Crystal	Symmetry	System	measured	Functional	Remark	Result
CuAgO2	Pmmm	-	-	PBEsol+DMFT	-	electronic heat capacity coefficient γ 11.912 mJ/(mol K²)
BiLa4SbTe2	P2/m	-	-	r2SCAN+rVV10	-	energy above hull 2 meV/atom; cohesive energy 5.07 eV/atom; states at Fermi level 0.46 per eV per atom; unenhanced Sommerfeld coefficient 8.64 mJ/(mol K²); density 6.83 g/cm³; formation energy with spin-orbit coupling -1.653 eV/atom
Zn15Pt2Ca2	R-3m	-	-	r2SCAN meta-GGA	-	energy above hull 41 meV/atom; cohesive energy 2.31 eV/atom; states at Fermi level 0.24 per eV per atom; unenhanced Sommerfeld coefficient 10.5 mJ/(mol K²); density 8.03 g/cm³; formation energy with spin-orbit coupling -0.320 eV/atom
Ru6PtPd	Fm-3m	-	-	PBEsol+DMFT	-	electronic heat capacity coefficient γ 27.504 mJ/(mol K²)
NbPSe	Immm	-	-	PBEsol+DMFT	-	electronic heat capacity coefficient γ 3.138 mJ/(mol K²)
Cr3Mn3Te8	R-3m	-	-	r2SCAN+rVV10	-	energy above hull 15 meV/atom; cohesive energy 3.46 eV/atom; states at Fermi level 0.21 per eV per atom; unenhanced Sommerfeld coefficient 6.9 mJ/(mol K²); density 5.85 g/cm³; formation energy with spin-orbit coupling -0.473 eV/atom
ordered ZnS0.25Se0.75	P-4m2	-	-	DFT (PBEsol)	-	lowest optical phonon at the zone centre (negative if imaginary) 53.69 cm⁻¹; mean linear thermal expansion coefficient at 300 K 7.091 10⁻⁶/K; mean Grüneisen parameter at 300 K 0.804; heat capacity at constant pressure at 300 K 47.02 J/(mol K); entropy at 298.15 K 68.98 J/(mol K)
Y6SnS5	C2/m	-	-	r2SCAN meta-GGA	-	energy above hull 41 meV/atom; cohesive energy 5.57 eV/atom; states at Fermi level 0.36 per eV per atom; unenhanced Sommerfeld coefficient 10.1 mJ/(mol K²); density 4.96 g/cm³; formation energy with spin-orbit coupling -2.010 eV/atom
PbGeTe2	R3m	-	-	r2SCAN+rVV10, harmonic, at constant volume	-	harmonic heat capacity at 298 K by r2SCAN 98.4 J/(mol K)
Pd12La4Si	Im-3m	-	-	r2SCAN meta-GGA	-	energy above hull 0.0 meV/atom; cohesive energy 4.98 eV/atom; states at Fermi level 0.26 per eV per atom; unenhanced Sommerfeld coefficient 10.4 mJ/(mol K²); density 9.80 g/cm³
Pt5PdCo2	I4/mmm	-	-	PBEsol+DMFT	-	electronic heat capacity coefficient γ 190.56 mJ/(mol K²)
SnRhNiLaP	P4/nmm	-	-	r2SCAN meta-GGA	-	energy above hull 26 meV/atom; cohesive energy 5.08 eV/atom; states at Fermi level 0.58 per eV per atom; unenhanced Sommerfeld coefficient 6.85 mJ/(mol K²); density 8.29 g/cm³; formation energy with spin-orbit coupling -0.944 eV/atom
a-FeNiB (atomic ratio Fe:Ni:B = 84:6:10)	-	-	-	r2SCAN meta-GGA	a learned potential made the glass	vibrational entropy at 300 K 3.27 k_B per atom; zero-point energy 42.7 meV/atom
Al3CoTi2	Cmmm	-	-	PBEsol+DMFT	-	electronic heat capacity coefficient γ 19.662 mJ/(mol K²)
Bi3YbSr2Na3	Amm2	-	-	r2SCAN+rVV10	-	energy above hull 17 meV/atom; cohesive energy 2.77 eV/atom; states at Fermi level 0.09 per eV per atom; unenhanced Sommerfeld coefficient 1.89 mJ/(mol K²); density 6.08 g/cm³; formation energy with spin-orbit coupling -0.830 eV/atom
GaRu2Sb	Fm-3m	-	-	r2SCAN meta-GGA	-	energy above hull 97 meV/atom; cohesive energy 4.67 eV/atom; states at Fermi level 0.14 per eV per atom; unenhanced Sommerfeld coefficient 1.32 mJ/(mol K²); density 10.84 g/cm³; formation energy with spin-orbit coupling -0.169 eV/atom
α-SnS	-	at 1.5 GPa	SnS (B29, Pnma) at ambient pressure: heat capacity 49.3 J/(mol K) (298.15 K); SnS (orthorhombic, Pnma) at ambient pressure: standard entropy 77 J/(mol K) (298 K); SnS (α, Pnma) at ambient pressure: linear thermal expansion coefficient 14.1 10⁻⁶/K (300 K, average over axes)	PET-OMAD-S (machine-learned potential)	-	lowest optical phonon at the zone centre (negative if imaginary) 36.59 cm⁻¹; mean linear thermal expansion coefficient at 300 K 13.16 10⁻⁶/K; mean Grüneisen parameter at 300 K 1.123; heat capacity at constant pressure at 300 K 48.12 J/(mol K); entropy at 298.15 K 76.70 J/(mol K)
FeB4	Pnnm	-	Sommerfeld coefficient 10.2 mJ/(mol K²) (from the specific heat)	PBEsol+DMFT	-	electronic heat capacity coefficient γ 4.960 mJ/(mol K²)
Ti4Ba2O9F2	C2/m	-	-	r2SCAN meta-GGA	-	isochoric heat capacity (50 K) 49 J/(mol K); isochoric heat capacity (100 K) 139 J/(mol K); isochoric heat capacity (200 K) 269 J/(mol K); isochoric heat capacity (298 K) 333 J/(mol K); isochoric heat capacity (600 K) 396 J/(mol K); isochoric heat capacity (1000 K) 413 J/(mol K)
Mg5Ca3	Cmmm	-	-	r2SCAN meta-GGA	-	energy above hull 93 meV/atom; cohesive energy 1.88 eV/atom; states at Fermi level 0.66 per eV per atom; unenhanced Sommerfeld coefficient 12.56 mJ/(mol K²); density 1.73 g/cm³
Nb2W3Mo2	R-3m	-	-	r2SCAN meta-GGA	-	energy above hull 1 meV/atom; cohesive energy 6.95 eV/atom; states at Fermi level 0.43 per eV per atom; unenhanced Sommerfeld coefficient 7.14 mJ/(mol K²); density 13.52 g/cm³; formation energy with spin-orbit coupling -0.084 eV/atom
Ga2Cu2TiMg	P-3m1	on the lattice of MgScCu2Ga2	-	PBEsol+DMFT	-	electronic heat capacity coefficient γ 5.670 mJ/(mol K²)
RhMnCaAsP	Imm2	-	-	PBEsol+DMFT	-	electronic heat capacity coefficient γ 7.570 mJ/(mol K²)
AuAl	P4/nmm	-	-	DFT (PBEsol)	-	mean linear thermal expansion coefficient at 300 K 15.13 10⁻⁶/K; thermal expansion coefficient across the c axis at 300 K 17.32 10⁻⁶/K; thermal expansion coefficient along the c axis at 300 K 10.77 10⁻⁶/K; mean Grüneisen parameter at 300 K 2.144; heat capacity at constant pressure at 300 K 48.46 J/(mol K); entropy at 298.15 K 74.30 J/(mol K)